| composition | volume of the unit cell, experimental |
|---|---|
| Sm8CrTe13Cl (Cmc21, 92 atoms per cell, 153 K, diffraction) | 2677 Å³, or 29.10 Å³ per atom |
| SrB6 (CaB6 type, Pm-3m, Z = 1) | 73.82 Å³, or 10.55 Å³ per atom |
| YCo2 (cubic Laves phase (C15), Fd-3m, 24 atoms per cell, X-ray diffraction) | 376.8 Å³, or 15.70 Å³ per atom |
| Ag2SbH9C2S3N2 (Pc, Z = 2, 293 K, diffraction) | 476.7 Å³, or 12.54 Å³ per atom |
| RbClO4 (F-43m, Z = 4, diffraction) | 447.7 Å³, or 18.65 Å³ per atom |
| Co2Ta (C14, P63/mmc, Z = 4) | 158.8 Å³, or 13.23 Å³ per atom |
| BiI3 (bimolecular hexagonal cell, P-31m, Z = 2, electron diffraction) | 336.1 Å³, or 42.02 Å³ per atom |
| Hf5Si3 (Mn5Si3 type, P63/mcm, 16 atoms per cell) | 299.2 Å³, or 18.70 Å³ per atom |